crystal	symmetry	case	method	remark	result	experiment
NaBe2InF8	C2/m	-	r2SCAN	-	quadrupole coupling size (Be) 0.591 MHz; highest NQR line (Be) 0.297 MHz; field gradient Vzz (In) 2.86 ×10²¹ V/m²; field gradient's asymmetry (In) 0.77; quadrupole coupling size (In) 53.4 MHz; highest NQR line (In) 8.45 MHz	-
B-Ta2O5	-	point defect Cu_Ta	r2SCAN with HSE06 band edges	further charges may be stable	unpaired electrons (charge +3) 3; unpaired electrons (charge +1) 1; unpaired electrons (charge -2) 2; unpaired electrons (charge -3) 1; unpaired electrons (charge -4) 0.00	-
Ni2RhTe6	P-31m	-	r2SCAN+rVV10	-	permittivity at 633 nm (ε1) -5.4; permittivity at 633 nm (ε2) 24	-
HfNbMoIr	F-43m	-	r2SCAN	-	mean Bader charge (Hf) 1.52 e; mean Bader charge (Nb) 1.08 e; mean Bader charge (Mo) -0.52 e; mean Bader charge (Ir) -2.08 e	-
AgBiF4	I41md	-	r2SCAN	-	energy above hull 92 meV/atom; cohesive energy 3.49 eV/atom; density 5.94 g/cm³; formation energy with spin-orbit coupling -1.946 eV/atom	-
HfRuRh2In2	P3m1	-	r2SCAN	-	volume 16.5 Å³/atom	-
Fe3Rh2	I4/mmm	-	r2SCAN	-	wavelength (dip in reflectance) 580 nm; reflectance (dip in reflectance) 55 %	-
Y5Ga2Si2	Cmce	-	r2SCAN	-	permittivity at 633 nm (ε1) 1.6; permittivity at 633 nm (ε2) 16	-
Sc7Cl12	R-3	-	r2SCAN	-	theoretical band gap 0.44 eV	-
MnSeO4	Cmcm	T = 300 K	r2SCAN+U	-	cubic forces at classical thermal displacements percent of harmonic 15; four phonon percent of heat carrying phonons scattering 8; tunnelling percent of conductivity 6	-
HgGeF6	R-3	-	r2SCAN	-	mean Bader charge (Hg) 1.45 e; mean Bader charge (Ge) 2.81 e; mean Bader charge (F) -0.71 e	-
Li6Ir2O7	P-1	-	r2SCAN	-	mean electron effective mass 4.20 m_e	-
gittinsite (CaZrSi2O7)	-	point defect La_Ca, under the most favorable growth conditions for the defect	r2SCAN with HSE06 band edges	further charges may be stable	formation energy with Fermi level at valence band top (charge +1) -3.93 eV; formation energy with Fermi level at valence band top (charge 0) 1.19 eV	-
GaAs	-	(V_As + Se_As) complex	HSE06	Se_As–v_As can rearrange into a lower defect; v_As can rearrange into a lower defect	binding energy (positive if they attract) (Se_As(+1) + v_As(+1) → Se_As–v_As(+2)) -0.07 eV	-
CaAl2SiN4	Pmn21	at 300 K	r2SCAN	-	frequency below which heat is carried (50%) 97 cm-1; frequency below which heat is carried (90%) 307 cm-1	-
Sc5HfC4	C2/m	-	r2SCAN+rVV10	-	net magnetic moment 0.11 μB/atom	-
Pr4N2Te3 (011) surface	Pnma	top layer Te, then Pr, from the bulk band edges	HSE06	4f levels left out	surface ionization energy 4.89 eV	-
Ba4Sb2O	P21/m	-	r2SCAN+rVV10	-	distance to the next valence band 0.01 eV	-
ZnGa2TeS3 (001) surface	P1	top layer half a plane of Ga, then 2 S and, on the other side, top layer half a plane of Ga, then Te	r2SCAN	-	mean surface energy 0.69 J/m²; empty surface states below conduction bottom 0.47 eV; mean tensile surface stress averaged over directions 0.1 N/m	-
AlInW2O8	P-3m1	-	PBEsol	without LO-TO splitting	highest zone-center phonon frequency 1024 cm-1	-
MoSeTe	R3m	-1.5% (0001) biaxial strain	rev-vdW-DF2	-	theoretical band gap 0.75 eV	-
Y2O2(CN2)	P-3m1	-	r2SCAN	-	density 4.26 g/cm³; energy above competing phases -66 meV/atom; cohesive energy 6.84 eV/atom	-
SrBi2O6	P-31m	-	rVV10	-	lattice constant a 5.690 Å; lattice constant c 5.310 Å	a = 5.541, c = 5.34 Å (diffraction)
La2NiMnO6	C2	-	r2SCAN+U	-	shear modulus 75 GPa; Young's modulus 196 GPa	-
C20H20N2NiO10	P-1	-	r2SCAN+rVV10 shifted to the HSE06 gap	-	refractive index at 589 nm (at 22° from a) 1.59; refractive index at 589 nm (at 51° from b) 1.89; refractive index at 589 nm (at 33° from c) 2.12	-
lanthanum oxysulfide (0001)/yttrium oxide (110) heterostructure	-	-	r2SCAN+rVV10 with HSE06 band edges	-	valence offset (film less substrate) 0.962 eV; conduction offset (film less substrate) -0.633 eV	-
RbTl2TiCl6	P-1	-	r2SCAN+U+rVV10	-	volume 29.8 Å³/atom	-
SrCaMnTiO6	Pma2	-	r2SCAN+U	has imaginary modes	most imaginary phonon frequency -89 cm-1; highest phonon frequency 868 cm-1; highest longitudinal phonon frequency at gamma 862 cm-1	-
Ra6TmAc(BO3)6	R-3	-	PBE0	-	density 6.95 g/cm³; energy above competing phases 11 meV/atom	-
Y2Ir3CuAl4	P-4m2	-	r2SCAN	-	absorption of a small sphere in water (400 to 700 nm) 18 μm²/μm³; absorption of a small sphere in water (700 to 1350 nm) 5.4 μm²/μm³	-
Ag2Cu2O3	I41/amd	-	r2SCAN	without LO-TO splitting	highest zone-center phonon frequency 641 cm-1	-
ZnO	-	(Si_Zn + Li_Zn) complex	HSE06	-	net spin moment (charge +1) 0 μB	-